Computed values

Bi2Pb2Ca in No. 164
functional: GGA-PBEsol
V/N: 34.7 Å³ per atom

Ba2ZrSnO6 in Fm-3m
functional: a fit to the RPA's screening (on r2SCAN's bands)
inverse screening length: 1.45 Å⁻¹

antifluorite Li2Se in Fm-3m, +1% biaxial strain in the (001) plane
functional: SevenNet-0 (machine-learned potential)
V/N: 18.8 Å³ per atom
experiment: unstrained Li2Se (Fm-3m): volume = 18.05 Å³/atom (diffraction)

BaSbO3 in No. 148
functional: an independent-particle absorption spectrum (r2SCAN, shifted to G0W0's gap)
birefringence at a wavelength of 285 nm: 0.008
refractive index at 285 nm: 1.94
theoretical absorption onset offset E_onset − Eg: 1.21 eV

Al3As2Sb in P3m1, +1.5% biaxial strain in the (10-10) plane
functional: GGA-PBEsol
theoretical VBM–CBM gap: 0.45 eV

Ba2LiNaSb2 in No. 51
functional: r2SCAN+rVV10
minimum directional electron effective mass: 0.29 mₑ
m*e along the heaviest axis: 0.57 mₑ
conduction-band density of states effective mass: 0.76 mₑ
splitting between the lowest and next conduction bands at the conduction band minimum: 0.34 eV
smallest vertical gap to the next band up among states near the conduction band edge: 0.03 eV
mh* along the lightest direction: 0.14 mₑ

ZrO2 in P42/nmc, +1.2% biaxial strain in the (001) plane
functional: optB88-vdW
lowest optical phonon frequency at Γ (imaginary shown as negative): 72.20 cm⁻¹

Al3TiScC4 in No. 186
functional: r²SCAN
formation energy from the elements: -0.52 eV per atom